Simulation summary

According to r²SCAN, hexagonal FeLuO3 [No. 185] has a calculated Eg^dir of 1.25 eV. As measured, FeLuO3 (P63cm) has an optical gap of 2.0 eV (give or take 0.1, taking the gap as direct, at an unstated temperature, by optical absorption, on a film).

At the r²SCAN level, tetragonal NpY2O6 [No. 136] shows a calculated Eg^dir of 2.04 eV and a calculated energy gap including spin-orbit interaction of 1.79 eV.

At the HSE06 level, Sr2Mg2As3 [C2/m] shows a calculated Eg^dir of 1.10 eV and a calculated energy gap including spin-orbit interaction of 1.00 eV.

According to HSE06, orthorhombic ScZnKTe3 [No. 63] has a calculated Eg^dir of 1.77 eV.

At the GW (G0W0@r²SCAN) level, tetragonal SnIn2MgAs4 [No. 121] shows a calculated Eg^dir of 1.01 eV, a quasiparticle renormalization factor Z at the VBM of 0.74, a QP weight at the CBM of 0.77, a calculated energy gap including spin-orbit interaction of 0.91 eV and a calculated smallest direct gap including spin–orbit coupling (SOC) of 0.91 eV.

According to HSE06, triclinic Na3GaP2O8 [No. 2] has a calculated Eg^dir of 6.24 eV and a calculated energy gap including spin-orbit interaction of 6.21 eV.

According to HSE06, orthorhombic vanadium monoxide [No. 59] has a calculated Eg^dir of 3.60 eV, a crystal density of 5.64 g/cm^3 and an energy above the convex hull of competing phases of -39 meV per atom. In experiments on VO (rock-salt, Fm-3m), the density is 5.55 g/cm³ (298 K, highly defective lattice with vacancies, pyknometry).

At the HSE06 level, trigonal NbKTeO6 [No. 163] shows a calculated Eg^dir of 3.87 eV.

At the HSE06 level, cubic PbTl2O4 [No. 227] shows a calculated Eg^dir of 2.29 eV, a calculated energy gap including spin-orbit interaction of 2.09 eV and a calculated smallest direct gap including spin–orbit coupling (SOC) of 2.21 eV.

At the HSE06 level, PrClF2 [P21/m] (remark: 4f levels left out) shows a calculated Eg^dir of 6.81 eV.

According to HSE06, GaAsSeS3 [P1] has a calculated Eg^dir of 2.72 eV and a calculated energy gap including spin-orbit interaction of 2.29 eV.

At the r²SCAN level, orthorhombic TaMg2O4 [No. 71] shows a calculated Eg^dir of 0.53 eV.

According to HSE06, monoclinic CaLi2I4 [No. 12] has a calculated Eg^dir of 5.09 eV and a calculated energy gap including spin-orbit interaction of 4.73 eV.

According to HSE06, Cd2SbBr [I-42d] has a calculated Eg^dir of 1.26 eV.

At the HSE06 level, monoclinic PdFeBi2O6 [No. 14] shows a calculated Eg^dir of 1.80 eV.

At the HSE06 level, SrLa2TeO7 [P21/c] shows a calculated Eg^dir of 4.91 eV, a calculated energy gap including spin-orbit interaction of 4.81 eV and a calculated smallest direct gap including spin–orbit coupling (SOC) of 4.90 eV.

At the HSE06 level, Ba3LaRhO6 [R-3c] shows a calculated Eg^dir of 3.62 eV and a calculated energy gap including spin-orbit interaction of 3.55 eV.

According to r²SCANh, yavapaiite-type SrGeP2O8 [No. 12] has a calculated Eg^dir of 6.56 eV, a crystal density of 4.00 g/cm^3 and an energy above the convex hull of competing phases of -24 meV per atom.

According to HSE06, cubic uranium dinitride [No. 225] has a calculated Eg^dir of 1.76 eV, a calculated energy gap including spin-orbit interaction of 1.36 eV and a calculated smallest direct gap including spin–orbit coupling (SOC) of 1.67 eV.

At the HSE06 level, triclinic C6H9N15O4 [No. 2] shows a calculated Eg^dir of 2.33 eV and a calculated energy gap including spin-orbit interaction of 2.30 eV.

According to HSE06, double perovskite MgLa2GeO6 has a calculated Eg^dir of 6.10 eV.

According to HSE06+D3, trigonal dithallium telluride [No. 164] has a calculated Eg^dir of 0.96 eV and a crystal density of 8.94 g/cm^3.

According to HSE06, orthorhombic K3Na4Si3BF22 [No. 44] has a calculated Eg^dir of 9.63 eV and a calculated energy gap including spin-orbit interaction of 9.63 eV.

At the r²SCAN level, RaNpO3 [Imma] shows a calculated Eg^dir of 1.75 eV.